crystal; space group; method; E_f [eV atom⁻¹]; experimental value
Pd3Ta; P6_3/mmc, no. 194; r²SCAN; -0.44; Pd3Ta (I4/mmm): formation enthalpy = -144.4 kJ/mol (direct synthesis calorimetry at 1473 K)